SrBi₂S₄ (No. 63)
functional: DD-r²SCANH+SOC
computed energy band gap: 0.91 eV

BaAgO2 (Cmcm)
functional: r²SCAN
principal EFG component Vzz at the Ag site: 12.5 ×10²¹ V/m²
EFG asymmetry (Ag): 0.63
principal EFG component Vzz at the Ba site: 4.97 ×10²¹ V/m²
EFG asymmetry (Ba): 0.94
magnitude of CQ(Ba): 28.4 MHz
position of the highest-frequency peak in the barium NQR spectrum: 16.1 MHz

Hf₄In₂CN (No. 164)
functional: r²SCAN
unscreened Drude ħω_p: 3.61 eV
minimum unscreened ħω_p over polarizations: 2.68 eV
lowest plasmon frequency: 14.73 eV
opaque-surface solar absorptance α_sol: 47 %
T_lum (film thickness 10 nm): 23 %
spectral width of the indefinite-permittivity range: 0.00 eV

Cs₂TlCu₂Cl₆ (No. 12)
functional: r²SCAN+rVV10
distance between the nearest copper and chlorine atoms: 2.19 angstrom
distance between the nearest thallium and chlorine atoms: 3.06 angstrom
distance between the nearest cesium and chlorine atoms: 3.46 angstrom

NdMo6Sb2Te6 (R-3)
functional: r²SCAN
bulk modulus: 64 GPa

TaGeAs (No. 129)
functional: r²SCAN
N_5d(EF) of Ta in states/(eV·Ta atom): 0.48
N_4s(EF) of Ge in states/(eV·Ge atom): 0.015
N_4p(EF) of Ge in states/(eV·Ge atom): 0.090
N_4s(EF) of As in states/(eV·As atom): 0.011
N_4p(EF) of As in states/(eV·As atom): 0.15

Pd₃Au₂Bi(10-12) slab (No. 164)
functional: r²SCAN
surface energy per unit area: 0.93 J/m^2

CoCr2Se4 (C2/m), (110) surface, 3.4 Å film
functional: PBEsol
remark: doubtful
density of states N(E) averaged over approximately EF ± 0.2 eV: 0.841 states/eV per atom
spin polarization around the Fermi energy: 63.81 %
maximum local spin moment: 2.446 μB

Bi₂GeSe₄ (No. 160)
functional: r²SCAN+rVV10 and r²SCAN
mean ε∞: 21.08

Ti4WIr3 (I4/mmm)
functional: PBEsol + spin-orbit coupling
superconducting gap Δ: 0.091 meV
London penetration depth λL: 68 nm
SC coherence length (ξ): 550 nm
Sommerfeld constant γ including the electron-phonon factor (1 + λ): 16 mJ/(K² mol of formula units)
N(EF) for both spins: 0.59 per eV per atom
unscreened plasma energy ħω_pl: 3.5 eV

Zn₃STeSe (No. 9)
functional: Stillinger-Weber (force field)
polycrystalline shear wave velocity: 2.596 km s⁻¹
Debye temperature from elastic wave velocities: 301.0 K

LaCuNb2O7Cl (P4/mmm)
functional: r²SCAN
bulk modulus: 157 GPa

Ag5Cu (P-3m1), Mn substituting for Cu, 1 in 4
functional: r²SCAN
density of states N(E) averaged over approximately EF ± 0.4 eV: 0.284 states/eV per atom
spin polarization around the Fermi energy: -13.23 %
net spin magnetization integrated over the cell: 4.509 μB
maximum local spin moment: 4.420 μB

BaCrTeO₆ (No. 5), calculated at 600 K
functional: r²SCAN
50% quantile of the κL-weighted phonon frequency distribution: 58 cm-1
90% quantile of the κL-weighted phonon frequency distribution: 239 cm-1

Ho7Co4InGe12 (P4/m)
functional: r²SCAN
N_5d(EF) of Ho in states/(eV·Ho atom): 0.44
N_3d(EF) of Co in states/(eV·Co atom): 0.88
N_5s(EF) of In in states/(eV·In atom): 0.016
N_5p(EF) of In in states/(eV·In atom): 0.12
N_4s(EF) of Ge in states/(eV·Ge atom): 0.032
N_4p(EF) of Ge in states/(eV·Ge atom): 0.21

δ′-SrSiO₃
functional: r²SCAN
bulk modulus: 86 GPa
experimental value: SrSiO3 (Pm-3m): bulk modulus = 211 GPa (diamond-anvil cell P-V data)

NaCr₃O₈(001) slab (No. 12), a half layer of Na termination above O, from the bulk band edges
functional: r²SCAN+U
surface EA: 4.05 eV

C₁₈H₃₂CdN₆O₈ (No. 5), V_O defect, 4c site (0.04, 0.62, 0.17)
functional: r²SCAN+rVV10 with HSE06 band edges
zero-phonon line energy E_ZPL for capture of an electron by the defect with charge +1: 4.34 eV
Franck–Condon relaxation energy on electron trapping by the +1 charge state: 2.16 eV
Eem (radiative e⁻ capture, initial charge +1): 2.18 eV
emission bandwidth at 300 K for electron capture by a center of charge +1: 1.02 eV

Pa3PuO8 (Pm-3m)
functional: r²SCAN+U
saturation magnetisation μ_0M_s: 0.50 T
spin polarization ratio at the Fermi level: 96 %

amorphous Hf-Si-Zr-O (cation ratio Hf:Si:Zr = 81:10:9)
functional: r²SCAN+rVV10
remark: a learned potential made the glass; this method failed its lab check; its conductivities tend to be low
thermal conductivity (Allen-Feldman, 300 K): 0.824 W/(m·K)
Dth at 300 K: 0.328 mm²/s

Co2CrIn (Fm-3m)
functional: r²SCAN
maximum spin moment within an atomic sphere: 2.72 μB

amorphous S-Sb-Ge (33 at.% Sb and 30 at.% Ge, balance S)
functional: r²SCAN+rVV10
remark: a learned potential made the glass; its conductivities tend to be high
k_min(300 K) in the Cahill-Pohl model: 0.38 W/(m·K)
high-temperature limit of the Cahill-Pohl minimum thermal conductivity: 0.39 W/(m·K)
longitudinal elastic wave speed: 2.96 km s⁻¹
transverse sound velocity vt: 1.65 km s⁻¹

Ba2Sr3Sb4 (P21/c)
functional: r²SCAN+rVV10
electron density-of-states effective mass: 3.6 mₑ
conduction band effective density of states Nc at 300 K: 1.7e+20 per cm³
spacing of the two lowest CBs: 0.00 eV
hole mass: 0.99 mₑ
density of states effective mass of holes: 1.5 mₑ
300 K effective density of valence-band states NV: 4.7e+19 per cm³

Cu₃Fe₄CmO₁₂ (No. 204)
functional: r²SCAN+U
splitting between the top valence band and the next same-spin band: 0.00 eV

CsRb₂SbI₆ (No. 146), 121Sb Mössbauer resonance
functional: r²SCAN+rVV10
chemical isomer shift of antimony with respect to InSb: -8.57 mm/s
Sb Mössbauer quadrupole coupling constant e²qQ: 0.11 mm/s
principal EFG component Vzz at the Sb site: -0.25 ×10²¹ V/m²
EFG asymmetry (Sb): 0.00

BaSbF₅ (No. 57)
functional: r²SCAN+rVV10
cell volume per atom: 16.9 A^3/atom
experimental value: volume = 17.44 Å³/atom (diffraction)

TaTiMo₂P₄ (No. 38)
functional: HSE06
formation enthalpy: -0.94 eV per atom

MnFe₂O₄ (No. 74)
functional: spin-polarised G0W0@HSE06 (with PBEsol+U's spin-orbit coupling added)
energy separation between spin-up and spin-down conduction band minima from one-shot GW on HSE06 with spin-orbit interaction: 0.79 eV
Eg (HSE06+G0W0+SOC): 1.85 eV
E(lowest empty d) − E_CBM (G₀W₀/HSE06 + SOC): 0.00 eV

Sr₂ZnPdO₅ (No. 36), La_Sr defect, Wyckoff 4a, (x, y, z) = (0, 0.13, 0.37), μi fixed by the compound's decomposition products
functional: r²SCAN with HSE06 band edges
remark: further charges may be stable
formation energy in the +1 charge state with the Fermi level at the valence band maximum: -1.20 eV

Cs₄LaAc₃S₈ (No. 166)
functional: HSE06
computed Eg^SOC: 3.42 eV

Heusler Ni₂MnSn(110) slab (No. 225), Ni₂MnSn termination above Ni₂MnSn
functional: r²SCAN
outward displacement of the outermost Ni atoms relative to the slab centre: -0.17 angstrom
outward displacement of the outermost Sn atoms relative to the slab centre: 0.24 angstrom
outward displacement of the outermost Mn atoms relative to the slab centre: 0.02 angstrom

L12 UAl₃
functional: HSE06, corrected for spin-orbit coupling
formation enthalpy: -0.48 eV per atom
experimental value: formation enthalpy = -105.4 kJ/mol (powder, 293 K, acid solution calorimetry)